Calculated properties

At the HSE06 level, C₁₂H₁₄FeN₂O₂S₂ [P-1, No. 2] shows a calculated minimum direct band gap of 3.23 eV and a calculated band gap including spin-orbit coupling of 3.21 eV.
According to HSE06, Al(NH₃)₂F₃ [C2/m, No. 12] has a calculated minimum direct band gap of 8.16 eV and a calculated band gap including spin-orbit coupling of 8.16 eV.
According to HSE06, K2InTiBr6 [P-1] has a calculated minimum direct band gap of 2.36 eV.
At the HSE06 level, B [Pnnm, No. 58] shows a calculated minimum direct band gap of 2.38 eV, a crystallographic density Dx of 2.60 g/cm3 and an energy relative to competing phases of 31 meV/atom. In the lab, it shows a band gap of 2.1 eV (near-infrared and optical absorption edge) and a density of 2.52 g/cm³ (γ (orthorhombic)).